glassy (ZnO)0.63(SiO2)0.14(WO3)0.14(HfO2)0.09
functional: DFT (r2SCAN)
remark: a learned potential made the glass
static dielectric constant ε_0: 13.2

LiPb2US5 (Cmc21)
functional: r2SCAN+rVV10
conduction-band density-of-states effective mass: 6.7 m₀
N_c at 300 K: 4.3e+20 cm^-3
energy separation to the next conduction band of the same spin: 0.00 eV
effective mass of holes: 0.90 m₀
hole DOS effective mass: 1.6 m₀
effective density of states for holes at T = 300 K: 5.3e+19 cm^-3

PbSn3 (P-4m2)
functional: DFT (r2SCAN)
bulk modulus B: 38 GPa

K2NaCrH6 (Fm-3m)
functional: DFT (r2SCAN)
hull distance: 0.0 meV atom⁻¹
atomisation energy per atom: 2.34 eV/atom
ρ_calc: 1.98 g/cc

CaIr2Ga2 (P4/nmm)
functional: DFT (r2SCAN)
ω_p: 3.79 eV
v_F,rms: 5.77 ×10⁵ m/s
bulk resistivity × electron mean free path: 20.3 ×10⁻¹⁶ Ω m²
smallest principal plasma frequency: 2.42 eV
maximum plasma frequency: 4.32 eV
ρ_0λ along the best axis: 15.8 ×10⁻¹⁶ Ω m²

Ba4AsSBr2 (P2/m)
functional: r2SCAN+rVV10
absorption cross section per particle volume (C_abs/V) for a small sphere immersed in water, 400 to 700 nm: 6.8 μm²/μm³
absorption cross section per particle volume (C_abs/V) for a small sphere immersed in water, 700 to 1350 nm: 18 μm²/μm³

Sr3AlN3 (P63/m)
functional: DFT (r2SCAN)
average QTAIM atomic volume of Sr: 19.7 Å^3
average QTAIM atomic volume of Al: 6.5 Å^3
average QTAIM atomic volume of N: 23.0 Å^3

Sc4Ge2N (I4/mmm)
functional: DFT (r2SCAN)
absorption cross section per particle volume (C_abs/V) for a small sphere immersed in water, 400 to 700 nm: 15 μm²/μm³
absorption cross section per particle volume (C_abs/V) for a small sphere immersed in water, 700 to 1350 nm: 5.9 μm²/μm³

C10H4S4 (C2221)
functional: r2SCAN+rVV10
shortest C–H distance: 1.08 Å
distance between nearest carbon atoms: 1.36 Å
shortest C–S distance: 1.72 Å

ordered GeTe0.8Se0.2 (C2/m)
functional: r2SCAN+rVV10
remark: has imaginary modes
most negative vibrational frequency of the lattice: -109 cm^-1

Rb2Sb2STe3 (P1)
functional: PET-OMAD-S (machine-learned potential)
ΔH_f: -0.52 eV/atom

Fe4CoIr (C2/m)
functional: DFT (r2SCAN)
density of states at the Fermi level: 0.46 per eV per atom

Sc2Rh6P (Fm-3m)
functional: DFT (r2SCAN)
Re ε_r at 633 nm wavelength: 1.5
absorptive part ε_2 of the complex permittivity for 633 nm light: 32

Sc8P3NSe4 (R-3m)
functional: DFT (r2SCAN)
λ_dip (reflectance): 730 nm
reflectance R(λ_dip): 22 %

CdO (Fm-3m)
functional: AM05
cell volume per atom: 13.0 Å³/atom
experiment: volume 12.94 Å³/atom (diffraction)

Rb4UBr7 (C2/m)
functional: hybrid DFT (HSE06)
max abs(m) in U atomic spheres: 2.76 Bohr magnetons

Ca2P2Se6 (P21/c)
functional: r2SCAN+SOC
band gap E_g including spin-orbit coupling (r2SCAN): 2.58 eV

cubic double perovskite Sr2ZnWO6
functional: r2SCAN+SOC
spin-splitting energy ΔE (VB): 0.00 meV
α (VB spin splitting): 0.00 eV Å
magnitude of the conduction-band spin splitting: 0.00 meV
SOC-induced spin-splitting parameter α (conduction band): 0.00 eV Å

2H-SnS2, -4.5% biaxial strain in the (0001) plane
functional: DFT (LDA)
cell volume per atom: 20.6 Å³/atom

Cu2Cr3HfSe8 (R-3m)
functional: DFT (r2SCAN)
principal component of the electric field gradient at the copper site: -0.99 ×10²¹ V/m²
quadrupole asymmetry parameter for copper: 0.00
absolute value of the nuclear quadrupole coupling constant of copper: 5.28 MHz
max. NQR freq. (Cu): 2.64 MHz
principal component of the electric field gradient at the chromium site: 1.15 ×10²¹ V/m²
quadrupole asymmetry parameter for chromium: 0.05

CsMn(PO4)2 (C2/m)
functional: r2SCAN+U
average Bader charge of Cs: 0.93 e
average Bader charge of Mn: 2.15 e
average Bader charge of P: 3.88 e
average Bader charge of O: -1.35 e

Mo0.75W0.25Te2 on ZrNCl
functional: r2SCAN+rVV10 with HSE06 band edges
remark: this method failed a lab check: barrier for holes
valence band offset of ZrNCl with respect to Mo0.75W0.25Te2: -2.47 eV

Zr6GeSb2 (10-10) surface (P-62m), 13.0 Å film
functional: r2SCAN+SOC
WF: 3.74 eV

HfOSe (P213)
functional: r2SCAN+rVV10
ρ_calc: 9.38 g/cc
atomisation energy per atom: 6.74 eV/atom